Calculated properties

Ag4NiIn3 [P2/m], +2% biaxial strain in the (100) plane by PET-OMat-S (machine-learned potential) => cell volume per atom 20 Å³/atom
orthorhombic AgF2, at 300 K by DFT-r2SCAN => lattice thermal conductivity 3.2 W/m-K, kL (no isotope scattering) 3.2 W/m-K, polycrystalline lattice thermal conductivity (100 nm grain size) 2.8 W/m-K, thermal diffusivity α (lattice only) 1.2 mm²/s, CV 2.66 MJ/(m³ K), anharmonic phonon linewidth as a percentage of phonon frequency (weighted by heat capacity) 4.2
Ta3Ni4 intermetallic [#139] by DFT-r2SCAN => L* value 79, redness (a*) -2, CIE b* 0.00, C* (CIELAB color) 2
Ca4GeN4 [#14], (100) surface, Ca termination above N, from the bulk band edges by DFT-HSE06 => conduction band minimum below the vacuum level 0.9 eV
LiAcBi intermetallic [#129] by r2SCAN+rVV10 => a-axis plasma energy ħω_p 0.72 eV, unscreened plasma frequency along b 0.72 eV, c-axis plasma energy ħω_p 0.51 eV, intraband plasma frequency maximised over crystal directions 0.72 eV
beta-Ga2O3 [#12], substitutional beryllium on the gallium site neighboring substitutional beryllium on the gallium site by DFT-r2SCAN => pairing energy (Be_Ga× + Be_Ga× -> (Be_Ga–Be_Ga)×, positive means attraction) 0.19 eV, pairing energy (Be_Ga′ + Be_Ga× -> (Be_Ga–Be_Ga)′, positive means attraction) 0.10 eV, pairing energy (Be_Ga′ + Be_Ga′ -> (Be_Ga–Be_Ga)′′, positive means attraction) -0.31 eV
Sr4CoTaO8 (strontium cobalt tantalum oxide) [#65] by r2SCAN+U => phonon cutoff frequency 867 1/cm, arithmetic mean of the phonon frequencies 315 1/cm, Debye temperature from the mean phonon frequency 604 K, widest phononic band gap 35 1/cm, zero-point energy (ZPE) 58.5 meV per atom, gravimetric heat capacity at constant volume (298 K) 0.392 J/g·K
Sc4MnCo6Si [P-3m1] by r2SCAN+rVV10 => density 6.08 g/cm³, signed distance to the hull of all other phases (positive above) 33 meV per atom, energy of cohesion 4.97 eV per atom, Fermi-level density of states 0.79 per eV per atom
V2RuRh intermetallic [#12] by DFT-r2SCAN => ρ × λ (worst axis) 23.8 ×10⁻¹⁶ Ω m²
CuCrS2 [P63/mmc] by MACE-MPA-0 (machine-learned potential) => cell volume per atom 19 Å³/atom [expt.: CuCrS2 (R3m): volume = 16.20 Å³/atom (4 K, diffraction)]
Ag4Au3Ga2 intermetallic [#12] by DFT-r2SCAN => main component Vzz of the EFG tensor at Ga 1.45 ×10²¹ V/m², EFG asymmetry parameter η at the Ga site 0.32, absolute value of eQV_zz/h at the gallium nucleus 6.01 MHz, highest pure quadrupole resonance frequency of gallium 3.06 MHz
FeSeS [Pmn21] by r2SCAN shifted to the HSE06 gap => RI at 589 nm (along a) 3.87, refractive index nb at 589 nm 4.18, c-axis refractive index at 589 nm 4.41